First-principles data

Crystal	Symmetry	Case	Method	Remark	Result	measured
SrCr2P2	I4/mmm	-	r2SCAN	-	width of the magnon spectrum 534 meV	-
BaSrPbBr₆	P-31c	-	r²SCAN+rVV10	-	shortest Pb–Br bond length 3.02 Å; shortest Sr–Br bond length 3.03 Å; shortest Ba–Br bond length 3.21 Å	-
Y₃Co₇Cu₂	R-3m	-	r2SCAN	-	copper electric field gradient (Vzz) -6.39 ×10²¹ V/m²; EFG asymmetry parameter η at the Cu site 0.00; Cu NQCC (absolute value) 34.0 MHz; highest Cu NQR frequency 17.0 MHz	-
Ti₂TaRe₃	P3m1	-	HSE06	-	calculated band gap 0.00 eV	-
PbFCl-type NdSeF	-	-	HSE06	4f levels left out	calculated minimum direct energy gap 1.74 eV	-
Y₂Fe₁₄Ga₃C₂	C2/m	-	r2SCAN	-	magnetic polarization J 1.44 T; P(EF) -3 %	-
Ni₂AlZr₂N₅	Amm2	-	r2SCAN	-	volume 10.9 Å³ per atom	-
BaCu(PO4)Cl	P212121	-	r2SCAN	-	Pugh ratio (K/G) 1.86; speed of longitudinal sound waves 4.91 km s⁻¹; shear sound velocity 2.75 km s⁻¹; average sound speed v_avg 3.06 km s⁻¹; Debye temperature TD 364 K; minimum phonon thermal conductivity 0.93 W/m-K	-
Zn2SiO4	I-42m	-	LDA	-	minimum optical phonon frequency ω_min at the Γ point (imaginary modes negative) 145.6 cm⁻¹	-
NiRh₂Ir	Pmmm	-	r2SCAN	-	Ni-3d N(EF) per eV per Ni atom 1.09; Rh-4d N(EF) per eV per Rh atom 1.04; Ir-5d N(EF) per eV per Ir atom 0.99	-
silver(I) chromate	Fd-3m	-	r2SCAN	-	energy above the convex hull 0.0 meV/atom; atomization energy per atom 4.11 eV per atom; density 6.06 g/cm^3	Ag2CrO4 (Pnma): density = 5.63 g/cm³ (298 K)
Na₂EuIO₆	P2₁/c	-	r2SCAN	-	effective valence band density of states (300 K) 7.3e+19 cm⁻³; separation of the two highest valence bands in the VBM spin channel 0.00 eV; ΔE to VB top of opposite spin 0.43 eV	-
Sr₃B₂S₆	C2/c	substitutional Si on the B site, at the defect's most favorable μ limit	r²SCAN with HSE06 band edges	-	formation energy at the VBM for charge state +1 0.09 eV; formation energy at the VBM for charge state 0 1.87 eV; formation energy at the VBM for charge state -1 4.10 eV	-
magnesium metal	I4/mmm	-	r2SCAN	-	magnesium electric field gradient (Vzz) -0.13 ×10²¹ V/m²; EFG asymmetry parameter η at the Mg site 0.00; Mg NQCC (absolute value) 0.622 MHz; highest Mg NQR frequency 0.187 MHz	Mg (P63/mmc): quadrupole coupling = 0.324 MHz (for Mg, for ²⁵Mg, at 4.2 K, by nuclear magnetic resonance, on a polycrystal)
ordered GeSe₀.₅S₀.₅	P2₁/m	-	HSE06 with spin-orbit coupling where it matters, over all directions	-	electron effective mass 0.25 m0	-
Cu₄TiTe₄	I-42m	-	PET-OMAD-S (machine-learned potential)	-	volume 23.2 Å³ per atom	-
Nb₂Pd₉Sb	P4/mmm	-	r2SCAN	-	spectral reflectance R(λ) at 450 nm 57 %; spectral reflectance R(λ) at 550 nm 61 %; spectral reflectance R(λ) at 633 nm 62 %; spectral reflectance R(λ) at 650 nm 61 %	-
CaLaMn2O6	P21/m	-	r²SCAN+U	-	shortest Mn–O bond length 1.93 Å; shortest Ca–O bond length 2.38 Å; shortest La–O bond length 2.46 Å	-
KY(SeO₄)₂	C2/m	-	r2SCAN	-	selenium electric field gradient (Vzz) -6.11 ×10²¹ V/m²; EFG asymmetry parameter η at the Se site 0.23	-
Ca₂NiRuSi₂	P-4m2	-	r2SCAN	-	imaginary dielectric function ε2 (interband only) at 3 eV 9.2; imaginary dielectric function ε2 (interband only) at 5 eV 6.2	-
V₄Mo₂Cr₃	P-3m1	-	r2SCAN	-	shear modulus G 81.1 GPa; E-modulus 204 GPa; Poisson ratio 0.26; density 7.56 g/cm^3; bulk modulus under hydrostatic loading 140 GPa; universal anisotropy index (5G_V/GR + KV/KR − 6) 0.69	-
Cm₂SiI₂	P-3m1	-	r²SCAN+rVV10	-	volume 33.7 Å³ per atom	-
largely disordered PbTi/ZrO₂ gate stack, with 7 O/nm² at the interface	-	-	r²SCAN with HSE06 band edges	a learned potential made the glass; doubtful	Schottky barrier Φp 3.815 eV	-
C₆H₄N₄S₃	P2₁/c	-	r²SCAN+rVV10	-	average Bader volume of C 9.0 Å³; average Bader volume of H 5.2 Å³; average Bader volume of N 18.2 Å³; average Bader volume of S 24.5 Å³	-